First-principles data

With r²SCAN+rVV10, we obtain for PdSrAsP (space group Amm2, no. 38) a net magnetic moment of 0.0 μB per atom.
With r²SCAN with independent particles and HSE06's gap, we obtain for GaRhO3 (space group R-3) (gap: HSE06, wavelength: 589, thickness: 500) a spread of the onset of absorption between polarisations of 0.00 eV, an absorption coefficient at 589 nm of 0.00 per μm, an electronic permittivity by independent particles of 5.67 and a Abbe number of 14.9.
With r2SCAN, we obtain for MgZrS2 (space group P63/mmc) a net magnetic moment of 0.0 μB per atom.
Calculations on Li2AuSn intermetallic (space group F-43m, no. 216) with PBEsol (remark: without LO-TO splitting) yield a highest zone-center phonon frequency of 345 cm⁻¹.
With r2SCAN, we obtain for elpasolite AlNaRb2F6 a centre of the filled Rb p states of -6.51 eV.
With r2SCAN, we obtain for Hf2Zr3Sb4 (hafnium zirconium antimonide) (space group P6_3/mcm, no. 193) a volume of 22 Å³ per atom.
Calculations on BeLiBN2 (space group Pmm2, no. 25) with r2SCAN yield a volume of 9 Å³ per atom.
Calculations on NaInO2 (space group R-3m) (+2.4% biaxial strain in the (0001) plane) with PBEsol yield a strain normal to the (0001) plane of -1.537 %.
With r²SCAN+rVV10, we obtain for KNaIrO4 (potassium sodium iridium oxide) (space group C2/c, no. 15) a density of 5.19 g/cm³, an energy above competing phases of 32 meV/atom and a cohesive energy of 4.30 eV/atom.
With r2SCAN, we obtain for KCu3O2 (potassium copper oxide) (space group R-3m, no. 166) a net magnetic moment of 0.0 μB per atom.
With r2SCAN, we obtain for ScCu2Si2 (scandium copper silicide) (space group I4/mmm, no. 139) a density of 5.23 g/cm³, an energy above competing phases of -35 meV/atom, a cohesive energy of 4.76 eV/atom and a states at Fermi level of 0.20 per eV per atom.
Calculations on a (11-20)-oriented α-GeTe surface (4.2 Å thin film) with PW91 yield a computed band gap of 0.4 eV. Measurements on bulk GeTe (distorted rock salt, R3m) find a band gap of 0.6 eV.